First-principles data

At the DFT-r2SCAN level, Cs2(HF2)Br (space group P4/mmm) shows a mean atomic volume of 26.3 A^3/atom.
Experimentally, La2CuO4 (Cmce) has a volume of 13.63 Å³/atom (diffraction). According to DFT-PBE, T′-lanthanum cuprate (space group I4/mmm) has a mean atomic volume of 14.6 A^3/atom.
At the DFT-r2SCAN level, AcCuNb2O7 (space group I-4m2, tetragonal) shows a mean atomic volume of 13.5 A^3/atom.
According to optB86b-vdW, SnBaP (space group P4/nmm) has a mean atomic volume of 31.9 A^3/atom.
In the lab, Li (Fm-3m) shows a volume of 21.35 Å³/atom (diffraction). At the DFT-PBEsol level, face-centered cubic lithium metal shows a mean atomic volume of 20.2 A^3/atom.
As measured, SiO2 (P3221) has a volume of 12.56 Å³/atom (298 K, diffraction). According to PBE0, α-quartz SiO2 (space group P3221) has a mean atomic volume of 13.1 A^3/atom.
According to r²SCAN+rVV10, BaTaO2N (space group P4/mmm) has a mean atomic volume of 13.7 A^3/atom.
According to DFT (LDA), GaB2As2Sb (space group I-4m2) has a mean atomic volume of 17.5 A^3/atom.
Measurements on Li3As (P63/mmc) find a volume of 16.27 Å³/atom (diffraction). According to PBEsol+D3(BJ), lithium arsenide (Li$_3$As) (space group P6$_3$/mmc) has a mean atomic volume of 14.6 A^3/atom.
According to DFT-r2SCAN, Zn2(BO3)Br (space group R-3c) has a mean atomic volume of 18.9 A^3/atom.
In the lab, InI (Cmcm) shows a volume of 37.20 Å³/atom (diffraction). At the DFT (LDA) level, indium(I) iodide (InI) (space group Cmcm) shows a mean atomic volume of 32.8 A^3/atom.
According to r²SCAN+rVV10, ordered NbSI$_{0.5}$Br$_{0.5}$ (space group Imm2) has a mean atomic volume of 23.9 A^3/atom.
According to r²SCAN+rVV10, PbMgI4 (space group P-3m1) has a mean atomic volume of 38.0 A^3/atom.
In experiments on V3Sn (Pm-3n), the volume is 15.44 Å³/atom (diffraction). According to DFT-r2SCAN, A15 V3Sn (space group Pm-3n) has a mean atomic volume of 15.0 A^3/atom.
According to DFT-r2SCAN, skutterudite Os$_4$LaP$_{12}$ has a mean atomic volume of 15.7 A^3/atom.
Measurements on BaBe2B2O6 (Fddd) find a volume of 10.89 Å³/atom (diffraction). According to DFT-r2SCAN, BaBe$_2$B$_2$O$_6$ (space group P$\bar{1}$) has a mean atomic volume of 11.2 A^3/atom.
In experiments on unstrained In2Au (Fm-3m), the volume is 22.91 Å³/atom (diffraction). At the DFT-PBEsol level, In$_2$Au (space group Fm$\bar{3}$m) (uniaxial [110] strain of -1%) shows a mean atomic volume of 23.2 A^3/atom.
According to DFT-PBEsol, ZrAl2B4 (space group Immm) has a mean atomic volume of 10.0 A^3/atom.
At the MACE-MPA-0 (machine-learned potential) level, AlInScN$_3$ (space group P3m1) shows a mean atomic volume of 11.0 A^3/atom.
At the r²SCAN+U level, V$_2$MnO$_7$ (space group C2) shows a mean atomic volume of 12.4 A^3/atom.
At the DFT-r2SCAN level, Eu$_2$Ge$_2$O$_7$ (space group C2/m) shows a mean atomic volume of 14.7 A^3/atom.
In the lab, BaTiO3 (P63/mmc) shows a volume of 13.21 Å³/atom (296 K, diffraction). At the DFT-HSE06 level, hexagonal BTO shows a mean atomic volume of 13.1 A^3/atom.
According to LAK, MoNb (space group Pm$\bar{3}$m) has a mean atomic volume of 17.6 A^3/atom.
In the lab, CuWO4 (P-1) shows a volume of 11.02 Å³/atom (diffraction). At the DFT-r2SCAN level, triclinic copper(II) tungstate shows a mean atomic volume of 11.1 A^3/atom.
According to DFT-r2SCAN, CrMnNaCl$_6$ (space group R3) has a mean atomic volume of 22.6 A^3/atom.
According to DFT-r2SCAN, NbTaMoC$_3$ (space group I4mm) has a mean atomic volume of 10.9 A^3/atom.
According to DFT-r2SCAN, InNaK$_2$F$_6$ (space group Fm$\bar{3}$m) has a mean atomic volume of 15.6 A^3/atom.
When SiSe2 (Ibam) is measured, the volume is 28.28 Å³/atom (diffraction). According to DFT-PBE, SiSe2 (space group P41212) has a mean atomic volume of 27.4 A^3/atom.
As measured, V (Im-3m) has a volume of 13.86 Å³/atom (diffraction). At the DFT-PBE level, bcc vanadium shows a mean atomic volume of 13.5 A^3/atom.
At the DFT-r2SCAN level, CoNpB$_4$ (space group P6/mmm) shows a mean atomic volume of 9.2 A^3/atom.
In experiments on VP2O7 (P21), the volume is 12.38 Å³/atom (diffraction). At the PBE+U level, VP$_2$O$_7$ (space group P2$_1$) shows a mean atomic volume of 13.1 A^3/atom.
At the r²SCAN+rVV10 level, CsBiSe2 (space group R-3m) shows a mean atomic volume of 33.5 A^3/atom.